{"formula": "ordered Ga₁.₅Al₀.₅O₃", "sg": "R3̄, No. 148", "xc": "HSE06", "computed band gap [eV]": 5.28, "measured": "Ga1.5Al0.5O3 (alloy, monoclinic beta, C2/m): band gap = 5.15 eV (film, XPS energy loss onset)"}
{"formula": "chalcopyrite silver aluminum sulfide", "xc": "GW (G₀W₀@r²SCAN)", "computed band gap [eV]": 3.43, "measured": "band gap = 3.13 eV (chalcopyrite)"}
{"formula": "Hf3Ti2Sb3", "sg": "P63/mcm", "xc": "r2SCAN", "nearest neighbours (Ti–Ti) [Å]": 2.76, "nearest neighbours (Hf–Sb) [Å]": 2.85}
{"formula": "Sr(ClO₄)₂·9H₂O", "sg": "Cmcm, No. 63", "xc": "r²SCAN+rVV10", "nearest neighbours (H–O) [Å]": 0.97, "nearest neighbours (Cl–O) [Å]": 1.44, "nearest neighbours (Sr–O) [Å]": 2.60}